First-principles data

TiCu2 (P4/nmm) / PET-MAD-S 1.6 (machine-learned potential) / lowest zone-center optical phonon frequency (negative if imaginary): 124.4 cm-1
orthorhombic UCo2Si2 (Fmmm), +3% (001) biaxial strain / DFT-PBEsol / total magnetic moment per atom: 0.24 μB/atom
monoclinic LiTl3Ga2I6 (C2/m) / r²SCAN+rVV10 / Tl 6s orbital occupancy per atom: 2.0 / VBM-referenced center of mass of the occupied Tl 6s partial DOS: -4.55 eV / Tl 6p orbital occupancy per atom: 1.0 / Ga 4s orbital occupancy per atom: 1.9 / VBM-referenced center of mass of the occupied Ga 4s partial DOS: -3.48 eV / Ga 4p orbital occupancy per atom: 1.1
tetragonal YBi2Cu2O4S2 (I4/mmm) / r²SCAN+rVV10 / average volume per atom: 15.7 Å^3/atom
monoclinic In(NO3)3 (Cc), holes / r²SCAN + SOC (remark: The holes are so heavy that they may hop rather than move in bands, which the calculation assumes) / Seebeck coefficient at 900 K and a carrier concentration of 1e+18 cm⁻³: 773 uV/K / Seebeck coefficient at 900 K and a carrier concentration of 1e+19 cm⁻³: 575 uV/K / Seebeck coefficient at 900 K and a carrier concentration of 1e+20 cm⁻³: 376 uV/K / Seebeck coefficient at 900 K and a carrier concentration of 1e+21 cm⁻³: 171 uV/K
monoclinic MnPt4 (C2/m) / DFT (r2SCAN) / elastic constant C44: 106 GPa / elastic constant C55: 68.9 GPa / elastic constant C66: 110 GPa / elastic constant C15: 13.3 GPa / elastic constant C25: 3.5 GPa / elastic constant C35: -18.4 GPa
triclinic WTeSe3I (P-1) / r²SCAN+rVV10 / calculated minimum direct band gap: 1.10 eV / calculated band gap with SOC: 0.77 eV
tetragonal HfTiNi2Ge4 (P4mm) / MACE-MPA-0 (machine-learned potential) / Voigt–Reuss–Hill shear modulus: 65.60 GPa / E_Hill: 167.1 GPa / single-crystal elastic constant C11: 201.5 GPa / single-crystal elastic constant C12: 92.12 GPa / single-crystal elastic constant C13: 97.22 GPa / single-crystal elastic constant C33: 144.7 GPa
trigonal KTlSeO3 (P-3m1) / DFT (r2SCAN) / nearest-neighbour bond length d(Se–O): 1.70 Å / nearest-neighbour bond length d(K–O): 2.62 Å / nearest-neighbour bond length d(Tl–O): 3.08 Å
orthorhombic PdPt6Ge (Fmmm) / DFT (r2SCAN) / Fermi-level DOS projected onto Pd 4d orbitals (per eV per Pd atom): 0.95 / Fermi-level DOS projected onto Pt 5d orbitals (per eV per Pt atom): 1.30 / Fermi-level DOS projected onto Ge 4s orbitals (per eV per Ge atom): 0.085 / Fermi-level DOS projected onto Ge 4p orbitals (per eV per Ge atom): 0.14
Rb2Sb2Al2O7 (P-3m1), (10-11) surface, 12.7 Å film / SevenNet-l3i5 (machine-learned potential) / surface energy γ: 0.71 J/m²
amorphous Si2N2O, Pt on Si's site, mean over sites / hybrid DFT (HSE06) (remark: this method missed its lab check in oxides; a learned potential made the glass; only 3 of 6 sites gave a value) / unrelaxed charge transition level from E_VBM, +1 → 0 in the +1 geometry: 1.67 eV / +1 → 0 charge transition level below the conduction band bottom, atoms fixed in the relaxed structure of charge state +1: 3.18 eV
rhombohedral Ag6MgF8 (R-3) / DFT (r2SCAN) / m_e*: 0.52 m_e
CsTlPaCl6 (P-31c) / r²SCAN+rVV10 / Cs 5p orbital occupancy per atom: 6.0 / VBM-referenced center of mass of the occupied Cs 5p partial DOS: -8.83 eV / Tl 6s orbital occupancy per atom: 2.0 / VBM-referenced center of mass of the occupied Tl 6s partial DOS: -5.42 eV / Tl 6p orbital occupancy per atom: 0.6 / Pa 6d orbital occupancy per atom: 2.2
Pnma PdGe(111) on Cmcm KCuO2(010) / r²SCAN+rVV10 / shortest nearest-neighbor distance across the interface: 2.15 Å / interface dipole: 2.49 eV
rhombohedral BaTa2V2O11 (R-3m) / hybrid DFT (HSE06) / calculated band gap E_g: 4.11 eV [measured: band gap = 2.36 eV (powder, UV-vis diffuse reflectance)]
orthorhombic BaAg3Zn2 (Cmcm) / DFT (r2SCAN) / L* (CIELAB colour): 86 / redness (a*): -1 / yellowness (b*): 4 / chroma in the CIE L*a*b* colour space: 4
Sc2GeS (R-3m) / DFT (r2SCAN) / bulk modulus B: 86 GPa
hexagonal Tc(0001) on a cubic CaO(100) substrate / r²SCAN+rVV10 (remark: this method failed a lab check: work of separation) / separation work: 1.07 J/m²
Sr4Ta2O9 (P63/m), V on Ta's site, in the growth that favours it most / r²SCAN with HSE06 band edges (remark: further charges may be stable) / ΔE_f(q = -4) with the Fermi energy at the VBM: 20.21 eV
Si0.54Mg0.4B0.06O1.57 glass / r²SCAN+rVV10 (remark: a learned potential made the glass) / mean Born charge of B: 2.07 e / mean Born charge of Mg: 2.02 e / mean Born charge of O: -1.66 e / mean Born charge of Si: 3.09 e
bixbyite Sc2O3, B replacing O / hybrid DFT (HSE06) / E_ZPL (hole capture, initial charge +2): 3.90 eV / lattice relaxation energy for hole capture by the +2 charge state: 1.03 eV / average phonon energy for hole capture in charge state +2: 63 meV / lower-bound Huang-Rhys factor for capture of a hole by the defect with charge +2: 16.3 / classical barrier ΔE_b for non-radiative hole capture in the +2 charge state: 1.99 eV / vertical emission energy for radiative hole capture by the +2 state: 2.87 eV
tetragonal ordered Mg0.8Zn0.2Se (I-4m2) / WC / lowest zone-center optical phonon frequency (negative if imaginary): 47.59 cm-1
monoclinic BaAg2In2 (C2/c) / DFT (r2SCAN) / Ba 5p orbital occupancy per atom: 6.0 / DOS-weighted average of E − E_F over occupied Ba 5p states: -14.07 eV / Ag 4d orbital occupancy per atom: 9.8 / DOS-weighted average of E − E_F over occupied Ag 4d states: -5.16 eV / In 5s orbital occupancy per atom: 1.5 / DOS-weighted average of E − E_F over occupied In 5s states: -5.40 eV
C23H29O4P (P1) / r²SCAN+rVV10 / elastic constant C45: 1.6 GPa / elastic constant C46: -0.2 GPa / elastic constant C56: 0.3 GPa
trigonal ZrVN (P3m1) / DFT-PBEsol / lowest zone-center optical phonon frequency (negative if imaginary): 156.9 cm-1 / phonon resistivity ρ_ph perpendicular to c at T = 300 K: 53.39 μΩ·cm / phonon-limited resistivity along the c axis at 300 K: 42.16 μΩ·cm / electron-phonon coupling constant λ: 0.239 / electron mean free path (EMFP) at 300 K: 5.549 nm
monoclinic Sr6Co5O15 (C2) / r²SCAN+U (remark: One compound that might be among its lowest competing phases, Sr5Co4O12 (from the Materials Project, space group P-3c1, with 126 atoms in its primitive cell), went uncalculated, so the energy above the hull may be too low) / energy above the convex hull: 0.0 meV/atom
tetragonal ZrRh3Al2 (P4/mmm) / DFT (r2SCAN) / shear modulus μ: 89.6 GPa / elastic modulus (E): 234 GPa / Poisson coefficient: 0.30 / density ρ: 8.59 g cm⁻³ / bulk modulus B: 199 GPa / universal anisotropy index A^U: 0.11
orthorhombic Rb2Li2CaZnSe4 (C222), under +2.25% shear between [010] and [001] / DFT (r2SCAN) / lowest zone-center optical phonon frequency (negative if imaginary): 44.92 cm-1 / average high-frequency dielectric constant: 4.022 / orientationally averaged refractive index in the long-wavelength limit: 2.005
Li4Pd2SnGe (R3m) / r²SCAN+rVV10 / shear modulus μ: 34 GPa / elastic modulus (E): 88 GPa
orthorhombic Hf3Ge2P (Immm) / DFT (r2SCAN) / formation energy from the elements: -0.92 eV/atom
orthorhombic MgSb (Pbca), 300 K / r²SCAN+rVV10 / wavenumber below which modes carry 50% of the heat in a polycrystal with 100 nm grains: 41 cm-1 / wavenumber below which modes carry 90% of the heat in a polycrystal with 100 nm grains: 94 cm-1